We ran r2SCAN, harmonic on Tb3Ge2ReO12 (space group C2/c) (element: Ge) and found that its high-to-low edge ratio of the lowest-lying vibrational band gap at the r2SCAN level (1 if no gap opens) is 1.14, its phonon zero-point energy computed with the r2SCAN functional is 71.1 meV/atom, its vibrational contribution to the entropy at 298 K using the r²SCAN functional is 347 J/(mol K), its Ge phonon band center from r2SCAN is 296 cm-1, its r²SCAN average force constant of germanium is 534 N/m and its r2SCAN rms vibrational amplitude of Ge per Cartesian direction at 0 K is 0.0337 Å.

When tricopper silicide (Cu3Si) (space group P63/mmc) is calculated with r2SCAN, harmonic, the high-to-low edge ratio of the lowest-lying vibrational band gap at the r2SCAN level (1 if no gap opens) is 1, the phonon zero-point energy computed with the r2SCAN functional is 34.0 meV/atom and the vibrational contribution to the entropy at 298 K using the r²SCAN functional is 123.6 J/(mol K).

We ran r2SCAN, harmonic on CaAl2Si2-type BaMg2As2 (space group P-3m1) and found that its high-to-low edge ratio of the lowest-lying vibrational band gap at the r2SCAN level (1 if no gap opens) is 1.13, its phonon zero-point energy computed with the r2SCAN functional is 30.8 meV/atom and its vibrational contribution to the entropy at 298 K using the r²SCAN functional is 170.5 J/(mol K).

We ran r2SCAN, harmonic on Ni5Zn2Ge (space group I4/mmm) and found that its high-to-low edge ratio of the lowest-lying vibrational band gap at the r2SCAN level (1 if no gap opens) is 1, its phonon zero-point energy computed with the r2SCAN functional is 33.8 meV/atom and its vibrational contribution to the entropy at 298 K using the r²SCAN functional is 245.6 J/(mol K).

When Ti3O4 (space group I4/mmm) is calculated with r2SCAN, harmonic, the high-to-low edge ratio of the lowest-lying vibrational band gap at the r2SCAN level (1 if no gap opens) is 1.15, the phonon zero-point energy computed with the r2SCAN functional is 68.9 meV/atom and the vibrational contribution to the entropy at 298 K using the r²SCAN functional is 114.8 J/(mol K).

When BaGa2Se4 (space group Cccm) is calculated with r2SCAN, harmonic, the high-to-low edge ratio of the lowest-lying vibrational band gap at the r2SCAN level (1 if no gap opens) is 1.11, the phonon zero-point energy computed with the r2SCAN functional is 26.2 meV/atom and the vibrational contribution to the entropy at 298 K using the r²SCAN functional is 275.8 J/(mol K).

When La7LuCu16O32 (space group C2) (element: Lu) is calculated with harmonic phonons (r2SCAN, with PBEsol+U's Born charges), the high-to-low edge ratio of the lowest-lying vibrational band gap at the r2SCAN level (1 if no gap opens) is 1, the phonon zero-point energy computed with the r2SCAN functional is 61.0 meV/atom, the vibrational contribution to the entropy at 298 K using the r²SCAN functional is 1148 J/(mol K), the constant-volume heat capacity at 298 K (r2SCAN, harmonic approximation) is 1109 J/(mol K), the Lu phonon band center from r2SCAN is 118 cm-1 and the r²SCAN average force constant of lutetium is 165 N/m.

When sodalite-type Sr4Al6O12Te is calculated with r2SCAN, harmonic, the high-to-low edge ratio of the lowest-lying vibrational band gap at the r2SCAN level (1 if no gap opens) is 1.04, the phonon zero-point energy computed with the r2SCAN functional is 74.2 meV/atom and the vibrational contribution to the entropy at 298 K using the r²SCAN functional is 490 J/(mol K).

We ran r2SCAN, harmonic on Mg2Cd3Se5 (space group I-4m2) and found that its high-to-low edge ratio of the lowest-lying vibrational band gap at the r2SCAN level (1 if no gap opens) is 1.26, its phonon zero-point energy computed with the r2SCAN functional is 27.7 meV/atom and its vibrational contribution to the entropy at 298 K using the r²SCAN functional is 392 J/(mol K).

We ran r2SCAN, harmonic on Li2MgNiO4 (space group P2/c) and found that its high-to-low edge ratio of the lowest-lying vibrational band gap at the r2SCAN level (1 if no gap opens) is 1, its phonon zero-point energy computed with the r2SCAN functional is 77.2 meV/atom, its vibrational contribution to the entropy at 298 K using the r²SCAN functional is 107.2 J/(mol K) and its harmonic ρc_v(298 K) from r2SCAN is 3.53 MJ/(m³·K).

We ran r2SCAN, harmonic on PdPtBe4 (space group Pmn21) (element: Be) and found that its high-to-low edge ratio of the lowest-lying vibrational band gap at the r2SCAN level (1 if no gap opens) is 1.05, its phonon zero-point energy computed with the r2SCAN functional is 61.9 meV/atom, its vibrational contribution to the entropy at 298 K using the r²SCAN functional is 122.4 J/(mol K), its Be phonon band center from r2SCAN is 433 cm-1, its r²SCAN average force constant of beryllium is 104 N/m and its r2SCAN rms vibrational amplitude of Be per Cartesian direction at 0 K is 0.0683 Å.

We ran r2SCAN, harmonic on In31AlN32 (space group Pm-3m) and found that its high-to-low edge ratio of the lowest-lying vibrational band gap at the r2SCAN level (1 if no gap opens) is 1, its phonon zero-point energy computed with the r2SCAN functional is 52.8 meV/atom and its vibrational contribution to the entropy at 298 K using the r²SCAN functional is 1491 J/(mol K).

We ran r2SCAN, harmonic on Zr3O3N2 (space group P-1) and found that its high-to-low edge ratio of the lowest-lying vibrational band gap at the r2SCAN level (1 if no gap opens) is 1, its phonon zero-point energy computed with the r2SCAN functional is 68.7 meV/atom and its vibrational contribution to the entropy at 298 K using the r²SCAN functional is 150.4 J/(mol K).

When Zn5Te4Se (space group P3m1) is calculated with r2SCAN+rVV10, harmonic, the high-to-low edge ratio of the lowest-lying vibrational band gap at the r2SCAN level (1 if no gap opens) is 1, the phonon zero-point energy computed with the r2SCAN functional is 24.6 meV/atom and the vibrational contribution to the entropy at 298 K using the r²SCAN functional is 402 J/(mol K).

When Li2Mg2Hf3N6 (space group R-3m) is calculated with r2SCAN, harmonic, the high-to-low edge ratio of the lowest-lying vibrational band gap at the r2SCAN level (1 if no gap opens) is 1, the phonon zero-point energy computed with the r2SCAN functional is 71.7 meV/atom and the vibrational contribution to the entropy at 298 K using the r²SCAN functional is 221 J/(mol K).

When Ca3CdZnAs2S2 (space group R3m) is calculated with r2SCAN+rVV10, harmonic, the high-to-low edge ratio of the lowest-lying vibrational band gap at the r2SCAN level (1 if no gap opens) is 1, the phonon zero-point energy computed with the r2SCAN functional is 30.6 meV/atom and the vibrational contribution to the entropy at 298 K using the r²SCAN functional is 304.2 J/(mol K).

We ran r2SCAN, harmonic on KCuS2 (space group Cmcm) (element: Cu) and found that its high-to-low edge ratio of the lowest-lying vibrational band gap at the r2SCAN level (1 if no gap opens) is 1.29, its phonon zero-point energy computed with the r2SCAN functional is 34.7 meV/atom, its vibrational contribution to the entropy at 298 K using the r²SCAN functional is 139.2 J/(mol K), its Cu phonon band center from r2SCAN is 204 cm-1, its r²SCAN average force constant of copper is 225 N/m and its r2SCAN rms vibrational amplitude of Cu per Cartesian direction at 0 K is 0.0494 Å.

When pseudobrookite-type aluminum titanate (Al2TiO5) is calculated with r2SCAN, harmonic, the high-to-low edge ratio of the lowest-lying vibrational band gap at the r2SCAN level (1 if no gap opens) is 1, the phonon zero-point energy computed with the r2SCAN functional is 85.0 meV/atom and the vibrational contribution to the entropy at 298 K using the r²SCAN functional is 104.0 J/(mol K). As measured, it has a standard entropy of 109.62 J/(mol K) (298 K).

We ran r2SCAN, harmonic on Co2Mn7N9 (space group C2/m) and found that its high-to-low edge ratio of the lowest-lying vibrational band gap at the r2SCAN level (1 if no gap opens) is 1, its phonon zero-point energy computed with the r2SCAN functional is 60.1 meV/atom, its vibrational contribution to the entropy at 298 K using the r²SCAN functional is 331 J/(mol K) and its harmonic ρc_v(298 K) from r2SCAN is 3.79 MJ/(m³·K).

We ran r2SCAN, harmonic on LuAl(BO3)2 (space group R-3) and found that its high-to-low edge ratio of the lowest-lying vibrational band gap at the r2SCAN level (1 if no gap opens) is 1.11, its phonon zero-point energy computed with the r2SCAN functional is 104.0 meV/atom and its vibrational contribution to the entropy at 298 K using the r²SCAN functional is 134 J/(mol K).

When BaLaPd6 (space group P4/mmm) is calculated with r2SCAN, harmonic, the high-to-low edge ratio of the lowest-lying vibrational band gap at the r2SCAN level (1 if no gap opens) is 1, the phonon zero-point energy computed with the r2SCAN functional is 17.6 meV/atom and the vibrational contribution to the entropy at 298 K using the r²SCAN functional is 372.0 J/(mol K).

We ran r2SCAN, harmonic on pyrochlore La2Hf2O7 (space group Fd-3m) (element: La) and found that its high-to-low edge ratio of the lowest-lying vibrational band gap at the r2SCAN level (1 if no gap opens) is 1.06, its phonon zero-point energy computed with the r2SCAN functional is 57.3 meV/atom, its vibrational contribution to the entropy at 298 K using the r²SCAN functional is 255 J/(mol K), its La phonon band center from r2SCAN is 129 cm-1, its r²SCAN average force constant of lanthanum is 187 N/m and its r2SCAN rms vibrational amplitude of La per Cartesian direction at 0 K is 0.0351 Å. As measured, it has a standard entropy of 246.9 J/(mol K) (298.15 K, adiabatic calorimetry).

We ran r2SCAN+rVV10, harmonic on La2SbTe (space group R-3m) and found that its high-to-low edge ratio of the lowest-lying vibrational band gap at the r2SCAN level (1 if no gap opens) is 1, its phonon zero-point energy computed with the r2SCAN functional is 19.5 meV/atom and its vibrational contribution to the entropy at 298 K using the r²SCAN functional is 174.8 J/(mol K).

We ran r2SCAN, harmonic on Li4YAs2 (space group R-3m) and found that its high-to-low edge ratio of the lowest-lying vibrational band gap at the r2SCAN level (1 if no gap opens) is 1.14, its phonon zero-point energy computed with the r2SCAN functional is 48.0 meV/atom and its vibrational contribution to the entropy at 298 K using the r²SCAN functional is 176.4 J/(mol K).

When Sc6C2O3 (space group C2/m) is calculated with r2SCAN, harmonic, the high-to-low edge ratio of the lowest-lying vibrational band gap at the r2SCAN level (1 if no gap opens) is 1.06, the phonon zero-point energy computed with the r2SCAN functional is 63.3 meV/atom and the vibrational contribution to the entropy at 298 K using the r²SCAN functional is 190 J/(mol K).

We ran r2SCAN+rVV10, harmonic on AgInSeS (space group Cc) and found that its high-to-low edge ratio of the lowest-lying vibrational band gap at the r2SCAN level (1 if no gap opens) is 1.18, its phonon zero-point energy computed with the r2SCAN functional is 27.5 meV/atom and its vibrational contribution to the entropy at 298 K using the r²SCAN functional is 164.4 J/(mol K).

When NiSO4 (space group Cmcm) is calculated with harmonic phonons (r2SCAN, with PBEsol+U's Born charges), the high-to-low edge ratio of the lowest-lying vibrational band gap at the r2SCAN level (1 if no gap opens) is 1.16, the phonon zero-point energy computed with the r2SCAN functional is 94.4 meV/atom, the vibrational contribution to the entropy at 298 K using the r²SCAN functional is 91.2 J/(mol K) and the constant-volume heat capacity at 298 K (r2SCAN, harmonic approximation) is 96.0 J/(mol K). Measurements on it find a standard entropy of 92 J/(mol K) (298.15 K) and a heat capacity of 97.7 J/(mol K) (298.15 K).

We ran r2SCAN+rVV10, harmonic on ScInSe2 (space group R-3m) and found that its high-to-low edge ratio of the lowest-lying vibrational band gap at the r2SCAN level (1 if no gap opens) is 1, its phonon zero-point energy computed with the r2SCAN functional is 23.1 meV/atom and its vibrational contribution to the entropy at 298 K using the r²SCAN functional is 170.4 J/(mol K).

When Gd2CoIrB4 (space group P21/m) is calculated with r2SCAN+rVV10, harmonic, the high-to-low edge ratio of the lowest-lying vibrational band gap at the r2SCAN level (1 if no gap opens) is 1.05, the phonon zero-point energy computed with the r2SCAN functional is 67.6 meV/atom and the vibrational contribution to the entropy at 298 K using the r²SCAN functional is 169.6 J/(mol K).

When ScAg2 (space group I4/mmm) is calculated with r2SCAN, harmonic, the high-to-low edge ratio of the lowest-lying vibrational band gap at the r2SCAN level (1 if no gap opens) is 1.22, the phonon zero-point energy computed with the r2SCAN functional is 25.2 meV/atom and the vibrational contribution to the entropy at 298 K using the r²SCAN functional is 115.5 J/(mol K).

When Zn3BeTe4 (space group Pmn21) is calculated with r2SCAN+rVV10, harmonic, the high-to-low edge ratio of the lowest-lying vibrational band gap at the r2SCAN level (1 if no gap opens) is 1.16, the phonon zero-point energy computed with the r2SCAN functional is 30.7 meV/atom and the vibrational contribution to the entropy at 298 K using the r²SCAN functional is 296.0 J/(mol K).

We ran r2SCAN, harmonic on La8Zn7C8Bi (space group Cm) and found that its high-to-low edge ratio of the lowest-lying vibrational band gap at the r2SCAN level (1 if no gap opens) is 1.12, its phonon zero-point energy computed with the r2SCAN functional is 46.0 meV/atom and its vibrational contribution to the entropy at 298 K using the r²SCAN functional is 806 J/(mol K).